First-principles data

* FeNi3 (space group I4/mmm): OFR2 volume 10.6 Å³/atom; vs experiment: FeNi3 (Pm-3m): volume = 11.14 Å³/atom (diffraction)
* Al12PdSc4 (space group Im-3m): DFT-r2SCAN volume 17.3 Å³/atom
* PtK2S2 (space group Cmc2_1), at a pressure of 3 GPa: DFT-PBEsol volume 22.7 Å³/atom; vs experiment: PtK2S2 (Immm) at ambient pressure: volume = 23.82 Å³/atom (diffraction)
* ordered MoS0.5SeTe0.5 (space group Cm): PET-OMAD-S+D3(BJ) (machine-learned potential) volume 19.3 Å³/atom
* PdIrO4 (space group Cmmm): DFT-r2SCAN volume 10.8 Å³/atom
* Rh9Nb2Ti (space group P4/mmm): DFT-r2SCAN volume 14.3 Å³/atom
* InS (space group Pnnm): DFT-r2SCAN volume 24.8 Å³/atom; vs experiment: volume = 23.29 Å³/atom (diffraction)
* AuV3 (space group Cmmm): DFT-r2SCAN volume 14.3 Å³/atom; vs experiment: AuV3 (Pm-3m): volume = 15.57 Å³/atom (diffraction)
* Y5AgGa2 (space group I4/mcm): DFT-r2SCAN volume 26.3 Å³/atom
* InNi2Ba2 (space group R-3m), at a pressure of 2 GPa: DFT-PBEsol volume 29.2 Å³/atom
* AgPt12Mn3 (space group P4/mmm): DFT-r2SCAN volume 15.1 Å³/atom
* GaAgCu14 (space group Amm2): DFT-r2SCAN volume 12.0 Å³/atom
* IrPt2CoTe6 (space group Pmn2_1): r2SCAN+rVV10 volume 22.8 Å³/atom
* CH7N7O4 (space group Pc): r2SCAN+D4 volume 9.0 Å³/atom; vs experiment: volume = 9.59 Å³/atom (293 K, diffraction)
* CsPr3Ru6Ir2Si6As2 (space group P-4m2): DFT-r2SCAN volume 19.3 Å³/atom
* KSbO3 (space group R-3): DFT-r2SCAN volume 15.4 Å³/atom; vs experiment: volume = 15.11 Å³/atom (diffraction)